formula & symmetry & case & functional & average volume per atom [Å³ per atom] & experimental value \\
\hline
Cu6MgGe & Amm2 & - & r2SCAN meta-GGA & 12.6 & - \\
Al$_{5}$C$_{3}$N & P6$_{3}$mc & +0.5% strain applied along the [11-20] axis & DFT (PBEsol) & 11.3 & unstrained Al5C3N (P63mc): volume 11.22 Å³/atom (diffraction) \\
cubic titanium trialuminide & - & (001) biaxial strain, ε = -0.5% & mBEEF & 15.2 & - \\
Heusler GaNbNi$_{2}$ & - & - & r2SCAN meta-GGA & 13.1 & - \\